* Nb2Co7, (001) film, about 12 Å thick: PBEsol+DMFT electronic heat capacity coefficient γ 86.130 mJ/(mol K²)
* tetragonal Pd9PtGa2 (P4/mmm, no. 123): r²SCAN energy above hull 32 meV/atom, cohesive energy 4.34 eV/atom, states at Fermi level 0.90 per eV per atom, unenhanced Sommerfeld coefficient 25.4 mJ/(mol K²), density 12.13 g/cm³, formation energy with spin-orbit coupling -0.320 eV/atom
* hexagonal NdRu3B2 (P6/mmm, no. 191), temperature: 300: PET-OMat, anharmonic (SCPH), at 300 K, on a structure that the potential relaxed and DFT didn't volume at 300 K by SCPH in a learned potential 13.71 Å³ per atom, vibrational entropy at 300 K by SCPH in a learned potential 169.2 J/(mol K); vs measured: volume 13.32 Å³/atom (diffraction)
* orthorhombic Hf3CuZn3 (Imm2, no. 44): r²SCAN energy above hull 55 meV/atom, cohesive energy 4.11 eV/atom, states at Fermi level 0.78 per eV per atom, unenhanced Sommerfeld coefficient 12.81 mJ/(mol K²), density 10.99 g/cm³, formation energy with spin-orbit coupling -0.196 eV/atom
* rhombohedral NaNdS2 (R-3m, no. 166): r²SCAN isochoric heat capacity (50 K) 26.8 J/(mol K), isochoric heat capacity (100 K) 62.0 J/(mol K), isochoric heat capacity (200 K) 87.2 J/(mol K), isochoric heat capacity (298 K) 93.6 J/(mol K), isochoric heat capacity (600 K) 98.4 J/(mol K), isochoric heat capacity (1000 K) 99.2 J/(mol K)
* monoclinic Sc6Ge2PS3 (C2/m, no. 12): r²SCAN energy above hull 11 meV/atom, cohesive energy 5.36 eV/atom, states at Fermi level 0.20 per eV per atom, unenhanced Sommerfeld coefficient 5.8 mJ/(mol K²), density 3.93 g/cm³
* monoclinic Y4CoPd (C2/c, no. 15): r²SCAN energy above hull 57 meV/atom, cohesive energy 4.52 eV/atom, states at Fermi level 0.67 per eV per atom, unenhanced Sommerfeld coefficient 9.42 mJ/(mol K²), density 5.64 g/cm³
* tetragonal AuSn3 (I4/mmm, no. 139): r²SCAN energy above hull 83 meV/atom, cohesive energy 3.29 eV/atom, states at Fermi level 0.34 per eV per atom, unenhanced Sommerfeld coefficient 3.24 mJ/(mol K²), density 8.90 g/cm³, formation energy with spin-orbit coupling 0.005 eV/atom
* tetragonal Co3Ni (I4/mmm, no. 139), uniaxial strain ε = +2% along [110]: PBEsol+DMFT electronic heat capacity coefficient γ 84.96 mJ/(mol K²)
* tetragonal Y2ZnGa (P4/mmm, no. 123): r²SCAN energy above hull 42 meV/atom, cohesive energy 3.67 eV/atom, states at Fermi level 0.60 per eV per atom, unenhanced Sommerfeld coefficient 5.64 mJ/(mol K²), density 5.73 g/cm³
* trigonal VNi2P2 (P-3m1, no. 164): r²SCAN energy above hull 68 meV/atom, cohesive energy 4.78 eV/atom, states at Fermi level 0.73 per eV per atom, unenhanced Sommerfeld coefficient 8.60 mJ/(mol K²), density 5.98 g/cm³
* MoRuCo4 (F-43m): PBEsol+DMFT electronic heat capacity coefficient γ 65.64 mJ/(mol K²)
* tetragonal FeNiPd6 (P4/mmm, no. 123): r²SCAN energy above hull 44 meV/atom, cohesive energy 4.31 eV/atom, states at Fermi level 0.84 per eV per atom, unenhanced Sommerfeld coefficient 15.76 mJ/(mol K²), density 10.97 g/cm³
* monoclinic Ba3SrCa2Te6 (C2/m, no. 12): r2SCAN+rVV10 isochoric heat capacity (50 K) 166 J/(mol K), isochoric heat capacity (100 K) 251 J/(mol K), isochoric heat capacity (200 K) 286 J/(mol K), isochoric heat capacity (298 K) 293 J/(mol K), isochoric heat capacity (600 K) 298 J/(mol K), isochoric heat capacity (1000 K) 299 J/(mol K)
* tetragonal Ni3Pt4Cu (P4/mmm, no. 123), external pressure of 10 GPa: PBEsol+DMFT electronic heat capacity coefficient γ 47.224 mJ/(mol K²)
* Ti2SiN (R-3m): PBEsol+DMFT electronic heat capacity coefficient γ 6.676 mJ/(mol K²)
* cubic La2Y2Rh3 (I213, no. 199): r²SCAN energy above hull 10 meV/atom, cohesive energy 5.39 eV/atom, states at Fermi level 0.55 per eV per atom, unenhanced Sommerfeld coefficient 9.10 mJ/(mol K²), density 7.46 g/cm³
* amorphous Ti50La26Si24 oxide: r2SCAN+rVV10 (remark: a learned potential made the glass) vibrational entropy at 300 K 2.21 k_B per atom, zero-point energy 77.2 meV/atom
* orthorhombic LaMg6Sn6 (Immm, no. 71): r²SCAN energy above hull 108 meV/atom, cohesive energy 2.84 eV/atom, states at Fermi level 0.34 per eV per atom, unenhanced Sommerfeld coefficient 10.4 mJ/(mol K²), density 5.10 g/cm³, formation energy with spin-orbit coupling -0.246 eV/atom
* a-Ge0.41Si0.25Se0.29S0.05: r2SCAN+rVV10 (remark: a learned potential made the glass) vibrational entropy at 300 K 3.93 k_B per atom, zero-point energy 37.9 meV/atom
* LaNi2GaP (P4/nmm): r²SCAN energy above hull 41 meV/atom, cohesive energy 4.78 eV/atom, states at Fermi level 0.57 per eV per atom, unenhanced Sommerfeld coefficient 6.70 mJ/(mol K²), density 7.35 g/cm³
* bcc Nd: r²SCAN energy above hull 112 meV/atom, states at Fermi level 1.52 per eV per atom, unenhanced Sommerfeld coefficient 3.59 mJ/(mol K²), density 6.68 g/cm³, net moment without 4f moments 0.50 μB per formula unit; vs measured: density 6.8 g/cm³ (β, cubic, high-temperature phase); Nd (P63/mmc): Sommerfeld coefficient 58 mJ/(mol K²) (low-temperature specific heat)
* hexagonal La3HfBi5 (P63/mcm, no. 193): r2SCAN+rVV10 energy above hull 0.0 meV/atom, cohesive energy 4.56 eV/atom, states at Fermi level 0.34 per eV per atom, unenhanced Sommerfeld coefficient 7.11 mJ/(mol K²), density 10.04 g/cm³, formation energy with spin-orbit coupling -0.999 eV/atom
* Mn2CoPt5 (Pbam): r²SCAN energy above hull 19 meV/atom, cohesive energy 5.42 eV/atom, states at Fermi level 0.49 per eV per atom, unenhanced Sommerfeld coefficient 9.20 mJ/(mol K²), density 16.29 g/cm³, formation energy with spin-orbit coupling -0.450 eV/atom
* NiAs-type MoN: r²SCAN energy above hull 60 meV/atom, cohesive energy 5.69 eV/atom, states at Fermi level 0.45 per eV per atom, unenhanced Sommerfeld coefficient 2.10 mJ/(mol K²), density 9.17 g/cm³; vs measured: MoN (hexagonal): density 9.2 g/cm³ (298 K)
* cubic YbCu4Ag (F-43m, no. 216): r²SCAN isochoric heat capacity (50 K) 54.6 J/(mol K), isochoric heat capacity (100 K) 108.0 J/(mol K), isochoric heat capacity (200 K) 136.8 J/(mol K), isochoric heat capacity (298 K) 143.4 J/(mol K), isochoric heat capacity (600 K) 148.2 J/(mol K), isochoric heat capacity (1000 K) 149.4 J/(mol K)
* triclinic C14H12Co3N2O12 (P-1, no. 2): r2SCAN+rVV10 vibrational entropy (50 K) 30 J/(mol K), vibrational entropy (100 K) 120 J/(mol K), vibrational entropy (200 K) 314 J/(mol K), vibrational entropy (298 K) 486 J/(mol K), vibrational entropy (600 K) 924 J/(mol K), vibrational entropy (1000 K) 1342 J/(mol K)
* tetragonal BaCo2GeP (I4mm, no. 107): PBEsol+DMFT electronic heat capacity coefficient γ 7.915 mJ/(mol K²)
* cubic Ti4ON3 (Pm-3m, no. 221): r²SCAN vibrational entropy (50 K) 3.2 J/(mol K), vibrational entropy (100 K) 26.4 J/(mol K), vibrational entropy (200 K) 85.6 J/(mol K), vibrational entropy (298 K) 140.0 J/(mol K), vibrational entropy (600 K) 260.0 J/(mol K), vibrational entropy (1000 K) 357.6 J/(mol K)
* monoclinic La6Mg2Ag (C2/m, no. 12): r²SCAN energy above hull 74 meV/atom, cohesive energy 3.37 eV/atom, states at Fermi level 0.99 per eV per atom, unenhanced Sommerfeld coefficient 21.06 mJ/(mol K²), density 5.61 g/cm³
* hexagonal HfCoGa (P-62m, no. 189): PBEsol+DMFT at 600 K with a fixed double counting magnetic ions' share of the states at the poorer edge of the gap by DMFT, taken as 0 if there is no gap or a wide band sets it 0.00 %, electronic heat capacity coefficient by DMFT 6.69 mJ/(mol K²)
* trigonal Cu3P2S8 (P-3m1, no. 164): r2SCAN+rVV10 vibrational entropy (50 K) 51 J/(mol K), vibrational entropy (100 K) 131 J/(mol K), vibrational entropy (200 K) 274 J/(mol K), vibrational entropy (298 K) 380 J/(mol K), vibrational entropy (600 K) 590 J/(mol K), vibrational entropy (1000 K) 751 J/(mol K)